First-principles data

cubic BaRhSb [P2_13] by r2SCAN+rVV10 => plasma frequency 2.25 eV, vF,rms 4.81 ×10⁵ m/s, interconnect figure of merit ρλ 47.0 ×10⁻¹⁶ Ω m²
Ca2Ni3Ga5 [Ibam] by r2SCAN meta-GGA => average Bader volume of Ca 13.2 Å3, average Bader volume of Ni 16.5 Å3, average Bader volume of Ga 18.2 Å3
cubic IrSbZr [F-43m] by r2SCAN meta-GGA (remark: signs depend on the cell's orientation) => lattice contribution to the linear electro-optic coefficient r41 -1.18 pm/V
zincblende Si0.5Ge0.5, F–Ga defect pair (F_i–Ga_Si), modeled as an ordered alloy by HSE06 hybrid DFT (remark: Ga_Si–F_i can rearrange into a lower defect) => total magnetisation (charge state -2) 0 Bohr magnetons
PdV2S2Se4 [C2/m], neutral Pd-on-S antisite, 27-atom cell by DFT-LDA => density of states N(E) averaged over approximately EF ± 0.4 eV 0.389 states/eV per atom
tetragonal Ge3Pd4PtSr2 [P-4m2] by r2SCAN meta-GGA => Sr-site Vzz -0.98 ×10²¹ V/m², electric field gradient asymmetry η at the strontium nucleus 0.62, modulus of the strontium nuclear quadrupole coupling e²Qq/h 7.22 MHz, frequency of the uppermost Sr NQR line 1.17 MHz
tetragonal CuLa2Sr [P4mm] by DFT (PBEsol) => calculated bandgap energy 0.00 eV
tetragonal AsRh2SnSr [P4/nmm] by r2SCAN meta-GGA => volume-normalized absorption cross section of a small nanosphere in water (400–700 nm) 27 μm²/μm³, volume-normalized absorption cross section of a small nanosphere in water (700–1350 nm) 6.2 μm²/μm³
monoclinic CdPSSe2 [C2/m] by r2SCAN+rVV10 => S-site Vzz 17.6 ×10²¹ V/m², electric field gradient asymmetry η at the sulfur nucleus 0.09, modulus of the sulfur nuclear quadrupole coupling e²Qq/h 29.6 MHz, frequency of the uppermost S NQR line 14.8 MHz
NaMgCuSe2 [P2/c] by MACE-MPA-0 (machine-learned potential) => E_form -0.84 eV atom⁻¹
monoclinic C7H12N4O5 [P2_1] by r2SCAN+rVV10 => N 2p electron count per atom (filled states) 3.2, centroid of the occupied N 2p PDOS (E_VBM = 0) -4.89 eV
tetragonal Ba4C2CuNaO10 [I-42m] by r2SCAN meta-GGA (remark: signs depend on the cell's orientation) => piezoelectric matrix element e14 (stress-charge form) 0.73 C/m2, piezoelectric matrix element e36 (stress-charge form) 0.12 C/m2
tetragonal PdSb2Tb [P4/nmm] by r2SCAN meta-GGA => reflectance dip wavelength 520 nm, reflectance at the dip minimum 39 %
trigonal Bi4CaMg5 [P-3m1] by r2SCAN+rVV10 and r2SCAN => αe 0.471, polaron binding energy E_pol (electron) 11 meV, e⁻ polaron eff. mass 0.28 m_e, Frohlich coupling strength for holes 0.468, polaron binding energy for holes 11 meV, average ħω_LO 23 meV
orthorhombic Ba2GaS5Sc [Cmc2_1] by r2SCAN and r2SCAN+rVV10 (remark: signs depend on the cell's orientation) => bare electronic contribution to r42 -0.72 pm/V, bare electronic contribution to r23 -0.71 pm/V, bare electronic contribution to r13 0.97 pm/V, bare electronic contribution to r33 -0.54 pm/V, bare electronic contribution to r51 1.07 pm/V
monoclinic Hf2NbO6 [P2_1/c] by r2SCAN meta-GGA => calculated density 8.68 g/cm3, ΔE vs. competing phases 19 meV/atom, cohesive energy per atom 7.47 eV atom⁻¹
monoclinic Br6IPa [C2/m] by r2SCAN meta-GGA => r2SCAN gap without SOC 1.72 eV
Nb5Se4(110) [I4/m]/AgInS2(110) [I-42d] Schottky contact by r2SCAN+rVV10 with HSE06 band edges (remark: this method failed a lab check: a barrier's change between two metals on one substrate) => Schottky barrier height for electrons 0.283 eV, Schottky barrier height for holes 1.17 eV
epsilon-bismuth oxide by r2SCAN meta-GGA => mean atomic volume 18.2 A^3/atom; vs lab value: volume = 17.62 Å³/atom (293 K, diffraction)
monoclinic CuK2O12P4 [Cc] by r2SCAN meta-GGA => convex hull distance ΔE_hull 0.0 meV/atom, cohesive energy per atom 5.04 eV atom⁻¹, calculated density 2.92 g/cm3; vs lab value: density = 2.91 g/cm³ (single crystal, X-ray diffraction)
monoclinic BiHf2Ir2Sb [Pm] by r2SCAN meta-GGA => convex hull distance ΔE_hull 0.0 meV/atom, cohesive energy per atom 6.17 eV atom⁻¹, calculated density 13.86 g/cm3, spin-orbit-corrected formation energy per atom -0.842 eV atom⁻¹
triclinic Fe3O6Ti [P1] by r2SCAN+U => calculated density 4.99 g/cm3, ΔE vs. competing phases 20 meV/atom
orthorhombic Bi2Ca2Zn [Ibam] by r2SCAN+rVV10 => ε2 at 0.5 eV excluding the intraband (Drude) term 2.3, ε2 at 0.75 eV excluding the intraband (Drude) term 1.3, ε2 at 1 eV excluding the intraband (Drude) term 1.3, ε2 at 1.25 eV excluding the intraband (Drude) term 1.7, ε2 at 1.5 eV excluding the intraband (Drude) term 4.3, ε2 at 2 eV excluding the intraband (Drude) term 14
tetragonal CrPd9Sn2 [P4/mmm] by r2SCAN meta-GGA => electronic density of states at the Fermi level N(EF) 0.70 per eV per atom